Crystal  Space group  Case  Theory  Result  observed
Ti$_6$BSi$_2$  P$\bar{6}$2m, #189  +2% biaxial strain parallel to (0001)  DFT-PBE  volume 15 Å³ per atom  unstrained Ti6BSi2 (P-62m): volume = 14.86 Å³/atom (diffraction)
YGaN2  P3m1  -3% biaxial strain in the (0001) plane  HSE06@PBE  calculated smallest direct gap 2.631 eV  -
LiSrAgTe$_2$  Pnma, #62  -  r2SCAN+rVV10  magnetic moment 0.0 μB per atom  -
BaCuSbSe$_3$  P2$_1$/m, #11  -  a calculation of effective masses (r2SCAN on HSE06's structure, without spin-orbit coupling)  mean hole mass 1.28 mₑ; density-of-states mass of the electrons 0.43 mₑ; electron mass in the lightest direction 0.14 mₑ; electron mass in the heaviest direction 1.62 mₑ; electrons' distance to the next band at their edge 0.73 eV; density-of-states mass of the holes 3.55 mₑ  -
La$_2$CF  I4$_1$/amd, #141  -  DFT-r2SCAN  volume 20 Å³ per atom  -
ordered GaTe$_{0.5}$Se$_{0.5}$  R3m, #160  2D sheet, 2L  r2SCAN+D3(BJ)  cleavage energy 0.3 J/m²  -
Hf$_2$O$_3$(SeO$_3$)  P2$_1$/c, #14  -  DFT-HSE06  calculated band gap 5.0 eV  -
Rb2PtI6  Fm-3m  -  DFT-HSE06  calculated least direct gap 1.00 eV  band gap = 1.33 eV (powder)
MoTiN$_2$  R3m, #160  -  PET-MAD-S 1.6 (machine-learned potential)  elastic constant C44 15.54 GPa; Poisson's ratio (Hill average) 0.418; longitudinal speed of sound in a polycrystal 6.649 km/s; transverse speed of sound in a polycrystal 2.500 km/s; elastic Debye temperature 370.7 K  -
LaBiO$_2$Te  I4mm, #107  -  DD-r2SCANH with spin-orbit coupling  calculated band gap 1.3 eV  -
Hg2BrCl  Pnma  -  DFT-r2SCAN  formation energy -0.6 eV per atom  -
Na$_2$Ca(CO$_3$)$_2$  R$\bar{3}$, #148  -  DFT-HSE06  calculated band gap 6.6 eV  -
Li$_2$CN$_2$  I4/mmm, #139  -  DFT-r2SCAN  calculated band gap 4.1 eV  -
TlTe$_2$  C2/c, #15  -  r2SCAN+rVV10  magnetic moment 0.0 μB per atom  -
Th5OsAs4  P4/nmm  -  DFT-r2SCAN  lowest plasma frequency of any direction 0.85 eV; highest plasma frequency of any direction 3.92 eV; root-mean-square Fermi velocity 4.36 10⁵ m/s; resistivity times mean free path 24.5 10⁻¹⁶ Ω m²; resistivity times mean free path, along the best axis 17.1 10⁻¹⁶ Ω m²; resistivity times mean free path, along the worst axis 180.0 10⁻¹⁶ Ω m²  -
KMgAs  P4/nmm  -  DFT-r2SCAN  density 2.86 g/cm³; energy above competing phases -123 meV/atom; cohesive energy 2.66 eV/atom  -
HfZrCO  P4/mmm, #123  -  DFT-r2SCAN  density of states within about 0.2 eV of the Fermi level 0.347 states/eV per atom; mean Fermi velocity 7.791 10⁵ m/s; shear modulus (Hill average) 135.0 GPa; Young's modulus (Hill average) 340.6 GPa; elastic constant C11 386.1 GPa; elastic constant C12 221.0 GPa  -
Cs$_2$LiTl$_2$Cl$_5$  I$\bar{4}$m2, #119  -  the Bethe-Salpeter equation (on r2SCAN's bands)  binding energy of the lowest singlet exciton by the Bethe-Salpeter equation 0.502 eV; height of the first bright exciton above the lowest singlet 0.000 meV; total oscillator strength of the first bright exciton 1.39 per nm³; height of the lowest singlet exciton above the lowest triplet 188.0 meV  -
CaC$_4$O$_4$  C2/c, #15  -  DFT-r2SCAN  volume 12 Å³ per atom  -
RbLaHf$_2$O$_6$  Pmc2$_1$, #26  -  DFT-HSE06  calculated least direct gap 5.40 eV  -
2H-CuScO2  P63/mmc  neutral O vacancy, 32-atom cell  B3LYP  calculated widest gap near the Fermi level 2.979 eV; calculated gap between filled and empty levels 2.979 eV  undoped CuScO2 (phase not stated): optical gap = 3.3 eV
La$_2$LuSn  P4/mmm, #123  -  DFT-r2SCAN  magnetic moment 0.0 μB per atom  -
BaPb2F6  P-3m1  -  DFT-r2SCAN  electronic permittivity 2.85; lowest optical vibration at Γ 39 cm⁻¹; highest vibration at Γ, with the longitudinal shift 336 cm⁻¹; mean frequency of the polar vibrations 81 cm⁻¹  -
wurtzite ZnSe  P6$_3$mc, #186  -  DFT-PBEsol  energy relative to the zinc blende structure 4.56 meV/atom  -
CsAgS  Cmcm, #63  -  optB86b-vdW  magnetic moment 0.0 μB per atom  -
La$_2$CoCrO$_6$  P2$_1$/c, #14  -  r2SCAN+U  largest atomic moment 2.39 μB; magnetisation 0.30 T; lead of parallel spins over the best other order 24 meV per magnetic atom  -
K2Cu2GeS4  C222  -  DFT-HSE06  calculated least direct gap 2.45 eV; density 3.17 g/cm³; energy above competing phases 57 meV/atom  -
Th2SbTe  R-3m  wavelength: 800, thickness: 10  DFT-PBEsol  yellowness b* -13; chroma C* 13; share of sunlight that a flat surface absorbs 48 %; transmittance of daylight through a film 10 nm thick 55 %; width of the hyperbolic range of photon energy 0.00 eV; contrast of the reflectance between polarisations at 800 nm 1 points  -
Ga$_2$AlN$_3$  I$\bar{4}$m2, #119  -0.5% biaxial strain parallel to (001)  DFT-PBEsol  volume 11 Å³ per atom  -
Rh$_2$Sn  Pnma, #62  -  DFT-r2SCAN  formation energy -0.4 eV per atom  -
LuPaPt2  Fm-3m  -  DFT-r2SCAN  volume 21 Å³ per atom  -
KFeVO4  Cc  -  r2SCAN+U  formation energy -2.2 eV per atom  -